Simulation summary

crystal	space group	system	theory	remark	result	experiment
cubic AlP	-	-2% isotropic strain within the (001) plane	r²SCAN	-	cell volume per atom 20 Å3/atom	-
rhombohedral KNbO3	R3m	-0.75% biaxial strain in the (0001) plane	GGA-PBEsol	without LO-TO splitting	ω_max(Γ) 576 cm-1	unstrained KNbO3 (R3m): highest zone-centre phonon 600 cm⁻¹ (A1(TO) frequency)
Ga3Hf5H	P63/mcm	-	a learned potential, quasi-harmonic to first order, on a structure that the potential relaxed and DFT didn't	-	direction-averaged linear CTE at 300 K (MLIP) 13.5 10⁻⁶/K; average Grüneisen parameter at 300 K from a machine-learning potential 2.35; α_V K_T (300 K, ML potential) 5.18 MPa/K; MLIP-predicted coefficient of thermal expansion α_a at 300 K 9.1 10⁻⁶/K; α_b (300 K, MLIP) 9.1 10⁻⁶/K; thermal expansion coefficient along the c axis at 300 K from a machine-learned potential 22.2 10⁻⁶/K	-
V3Re5B4	P1	-	r²SCAN	-	magnetization M 0.0 μ_B/atom	-
Ni4Co9La2Ca4Sb	I4/mcm	-	r²SCAN	-	E_f -0.2 eV atom⁻¹	-
NbZrCN	P3m1	-	GGA-PBE	-	density of states within about 0.2 eV of the Fermi energy 0.204 states/eV per atom; ⟨v_F⟩ 4.713 10⁵ m/s	-
Ga3Ni2Li	Immm	-	GGA-PBEsol	-	direction-averaged CLTE (PBEsol, full QHA, T = 300 K) 24.3 10⁻⁶/K; fraction of the positive thermal expansion canceled by negative-Grüneisen modes at 300 K (PBEsol) 0.0 %; PBEsol product Bα_L² of the 0 K bulk modulus and the squared mean linear expansivity at 300 K 50.5 J/(m³ K²)	-
AlCu	P63/mmc	-	r²SCAN	-	cell volume per atom 15 Å3/atom	AlCu (C2/m): volume 14.03 Å³/atom (diffraction)
inverse perovskite Sr3SbN	-	temperature: 300, bands: hse06, carriers: holes, doping: 19	r²SCAN's bands fitted to HSE06's (with spin-orbit coupling)	-	energy gap E_g of the band structure used, at the HSE06+SOC level 0.86 eV	-
MoHfCO	P3m1	-	PW91	-	theoretical band-gap energy 0.0 eV	-
antifluorite Na2Se	-	+3% isotropic strain within the (001) plane	GGA-PBEsol	-	cell volume per atom 27 Å3/atom	unstrained Na2Se (Fm-3m): volume 26.31 Å³/atom (diffraction)
SrSi2	P-3m1	-	r²SCAN	-	Debye temperature from elastic wave velocities 389.9 K	SrSi2 (P4332): Debye temperature 380 K (polycrystal, from elastic constants, quoted from Hashimoto et al.)
Lu2Si2O7	C2/m	-	HSE06@PBE	-	theoretical lowest direct band-gap energy E_dir 6.636 eV	optical gap 7.15 eV (10 K, exciton peak in synchrotron VUV luminescence excitation)
NiTa2K2As4	C222	-	r²SCAN, of the electrons alone, at long wavelengths	-	n_max − n_min 1.225; optical index n 3.534	-
Cr2RbF6	Fd-3m	-	GGA-PBE	-	max. atomic moment 2.82 μB; saturation magnetization 0.56 T; absolute value of the spin polarization at E_F 100 %; ferromagnetic stabilization energy relative to the lowest competing magnetic order 27 meV per magnetic atom	-
Sc2MnCo	I4/mmm	-	GGA-PBE	-	crystal density 5.16 g/cm³; formation energy ΔE_cp relative to the most competing phases 172 meV/atom; cohesive energy (E_coh) 4.36 eV atom⁻¹; DOS at the Fermi level 0.95 per eV per atom	-
Al2GaN3	I4/mmm	-2.25% isotropic strain within the (100) plane	GGA-PBEsol	-	isotropic aggregate V_P 10.36 km/s; transverse acoustic velocity v_T in polycrystalline form 6.340 km/s; Debye temperature from elastic wave velocities 1026 K	-
AgTi3	P63/mmc	neutral interstitial Ti, 24-atom host supercell, Ag-rich regime	PET-MAD-S 1.6 (machine-learned potential)	-	defect formation enthalpy ΔH_f 0.4 eV	-
Li4Cr2O7(O2)	P1	no spin	GGA-PBE	-	E_f -1.8 eV atom⁻¹	-
Mg3AsBr3 perovskite	-	-	r²SCAN+rVV10	-	dn_avg/dP -0.47 10⁻³ per GPa; highest photoelastic stress coefficient 7.62 per TPa; maximum M_2 (longitudinal acoustic mode) 1.25 10⁻¹⁵ s³/kg; highest value of the Brillouin figure n⁷p²/(ρv) 12.0 10⁻⁹ m² s/kg	-
Be6Cr6Hf	Immm	-	r²SCAN	-	max. atomic moment 2.56 μB; saturation magnetization 0.00 T; absolute value of the spin polarization at E_F 0.0 %; ferromagnetic stabilization energy relative to the lowest competing magnetic order -237 meV per magnetic atom	-
delafossite CuGaO2	R-3m	+3.6% uniaxial strain along [0001]	DFT-LDA	-	electron effective mass 0.42 m0	-
MnVPb3O8	R3m	-	SevenNet-0 (machine-learned potential)	-	min. optical phonon freq. at Γ (imag. as negative) -123.3 cm-1	-
Sn2Cu3Ni3	P-6m2	-	GGA-PBEsol	-	compression modulus 161 GPa	-